{"formula": "CaAg2P4O12", "sg": "P4/nbm", "xc": "HSE06 hybrid DFT", "computed minimum direct band gap [eV]": 4.62, "computed band-gap energy (incl. SOC) [eV]": 4.55}
{"formula": "orthorhombic perovskite LaGaO₃", "measured": "band gap 4.4 eV (orthorhombic perovskite), band gap 4.4 eV", "xc": "GW (G0W0@r2SCAN)", "computed minimum direct band gap [eV]": 5.97, "QP weight at the VBM": 0.78, "quasiparticle weight at the conduction band minimum": 0.83, "computed band-gap energy (incl. SOC) [eV]": 5.86, "computed direct band gap with SOC [eV]": 5.97}
{"formula": "Sc2SbS5", "sg": "P-1", "xc": "r2SCAN+rVV10", "computed minimum direct band gap [eV]": 0.69}
{"formula": "SrCu₂SnSe₄", "sg": "I4̄, no. 82", "xc": "HSE06 hybrid DFT", "computed minimum direct band gap [eV]": 0.86, "computed band-gap energy (incl. SOC) [eV]": 0.79}
{"formula": "Ca6Ge2NF", "sg": "Fm-3m", "xc": "GW (G0W0@r2SCAN)", "computed minimum direct band gap [eV]": 1.00, "QP weight at the VBM": 0.72, "quasiparticle weight at the conduction band minimum": 0.72, "computed band-gap energy (incl. SOC) [eV]": 0.95, "computed direct band gap with SOC [eV]": 0.95}
{"formula": "Ca2CrRhO6", "sg": "P21/c", "xc": "HSE06 hybrid DFT", "computed minimum direct band gap [eV]": 0.85}
{"formula": "Na₂Pd(SeO₄)₂", "sg": "P1̄, no. 2", "xc": "r2SCAN meta-GGA", "computed minimum direct band gap [eV]": 2.10}
{"formula": "BiCuOS", "sg": "C222₁, no. 20", "measured": "BiCuOS (P4/nmm): band gap 1.07 eV (powder, infrared diffuse reflectance); BiCuOS (tetragonal ZrCuSiAs type, P4/nmm): band gap 1.1 eV (powder, 300 K, UV-Vis diffuse reflectance)", "xc": "HSE06 hybrid DFT", "computed minimum direct band gap [eV]": 2.01, "computed band-gap energy (incl. SOC) [eV]": 1.57, "computed direct band gap with SOC [eV]": 1.73}
{"formula": "(HCl)(HI)", "sg": "Cm, no. 8", "xc": "r2SCAN+rVV10", "computed minimum direct band gap [eV]": 4.60, "computed band-gap energy (incl. SOC) [eV]": 4.01}
{"formula": "TlMgPO₄·6H₂O", "sg": "Pmn2₁, no. 31", "xc": "HSE06 hybrid DFT", "computed minimum direct band gap [eV]": 6.22, "computed band-gap energy (incl. SOC) [eV]": 5.72, "computed direct band gap with SOC [eV]": 5.83}
{"formula": "n = 2 Ruddlesden–Popper Sr₃Ti₂O₇", "xc": "HSE06 hybrid DFT", "computed minimum direct band gap [eV]": 3.73}
{"formula": "Hg₃Te₂I₂", "sg": "C2/c, no. 15", "measured": "band gap 1.93 eV", "xc": "HSE06 hybrid DFT", "computed minimum direct band gap [eV]": 2.24, "computed band-gap energy (incl. SOC) [eV]": 1.95, "computed direct band gap with SOC [eV]": 1.95}
{"formula": "Li2CaSn2Te4", "sg": "R-3m", "xc": "HSE06 hybrid DFT", "computed minimum direct band gap [eV]": 1.58}
{"formula": "NaLiUSe₃", "sg": "C2/m, no. 12", "xc": "HSE06 hybrid DFT", "computed minimum direct band gap [eV]": 2.24}
{"formula": "Fr₃ScO₃", "sg": "C2/m, no. 12", "xc": "r2SCAN+rVV10", "computed minimum direct band gap [eV]": 2.80, "computed band-gap energy (incl. SOC) [eV]": 2.79, "computed direct band gap with SOC [eV]": 2.79}
{"formula": "CsBeAuS₂", "sg": "Cmme, no. 67", "xc": "HSE06 hybrid DFT", "computed minimum direct band gap [eV]": 2.02, "computed band-gap energy (incl. SOC) [eV]": 1.82, "computed direct band gap with SOC [eV]": 1.83}
{"formula": "CaGaF₅", "sg": "C2/c, no. 15", "xc": "HSE06 hybrid DFT", "computed minimum direct band gap [eV]": 8.46, "computed band-gap energy (incl. SOC) [eV]": 8.46}
{"formula": "Cs₃KTl₂H₆", "sg": "P3̄m1, no. 164", "xc": "HSE06 hybrid DFT", "computed minimum direct band gap [eV]": 2.58, "computed band-gap energy (incl. SOC) [eV]": 2.04, "computed direct band gap with SOC [eV]": 2.42}
{"formula": "BaSrMnSe3", "sg": "Pnma", "xc": "HSE06 hybrid DFT", "computed minimum direct band gap [eV]": 2.66}
{"formula": "Li₂WO₄-IV", "sg": "C2/c, no. 15", "xc": "HSE06 hybrid DFT", "computed minimum direct band gap [eV]": 5.37}
{"formula": "CdTcF₆", "sg": "R3̄, no. 148", "xc": "r2SCAN meta-GGA", "computed minimum direct band gap [eV]": 3.41}
{"formula": "Tl2US2F2", "sg": "C2/m", "xc": "HSE06 hybrid DFT", "computed minimum direct band gap [eV]": 1.72}
{"formula": "C₁₂H₈Hg₂I₄N₆", "sg": "P1̄, no. 2", "xc": "r2SCAN+rVV10", "computed minimum direct band gap [eV]": 1.23, "computed band-gap energy (incl. SOC) [eV]": 1.07}
{"formula": "beta-MnO2", "sg": "P42/mnm", "measured": "band gap 0.25 eV (pyrolusite)", "xc": "r2SCAN+U", "computed minimum direct band gap [eV]": 0.72}